Calculated properties

According to DFT (r2SCAN), Zr<sub>2</sub>Pt<sub>2</sub>Cu<sub>2</sub>InAl (P-4m2) has a mean atomic volume of 17 Å³ per atom. At the DFT-PBEsol level, Hg<sub>2</sub>Mg<sub>3</sub>Se<sub>3</sub>Te<sub>2</sub> (Cm) shows a mean atomic volume of 30 Å³ per atom. According to r2SCAN+D3(BJ), β-vanadium(V) oxide (P2<sub>1</sub>/m) has a mean atomic volume of 11 Å³ per atom. As measured, V2O5 (Pmmn) has a volume of 12.80 Å³/atom (292 K, diffraction). At the DFT-PBEsol level, Mg<sub>4</sub>S<sub>3</sub>Te (R3m) shows a mean atomic volume of 25 Å³ per atom. At the DFT-PBEsol level, the zirconium titanium molybdenum carbide Zr<sub>2</sub>Ti<sub>3</sub>MoC<sub>6</sub> (P4/mmm) shows a mean atomic volume of 11 Å³ per atom. According to DFT (r2SCAN), Ti<sub>8</sub>ON<sub>7</sub> (Fm-3m) has a mean atomic volume of 10 Å³ per atom. At the DFT (r2SCAN) level, Ti<sub>2</sub>Ta<sub>2</sub>In intermetallic (I4/mmm) shows a mean atomic volume of 18 Å³ per atom. According to GFN1-xTB (tight binding), the tin lead silicide Sn<sub>6</sub>PbSi<sub>3</sub> (R3m) has a mean atomic volume of 31 Å³ per atom. At the MACE-MPA-0 (machine-learned potential) level, MgZrPd<sub>2</sub> intermetallic (I-4m2) shows a mean atomic volume of 18 Å³ per atom. According to r2SCAN+rVV10, the yttrium ruthenium phosphide YRu<sub>3</sub>P<sub>4</sub> (P-6m2) has a mean atomic volume of 16 Å³ per atom. According to DFT-PBEsol, In<sub>3</sub>Ge<sub>2</sub>Bi<sub>2</sub> (C2/m) has a mean atomic volume of 27 Å³ per atom. According to hybrid DFT (HSE06), RhLiCu<sub>4</sub> intermetallic (F-43m) has a mean atomic volume of 13 Å³ per atom.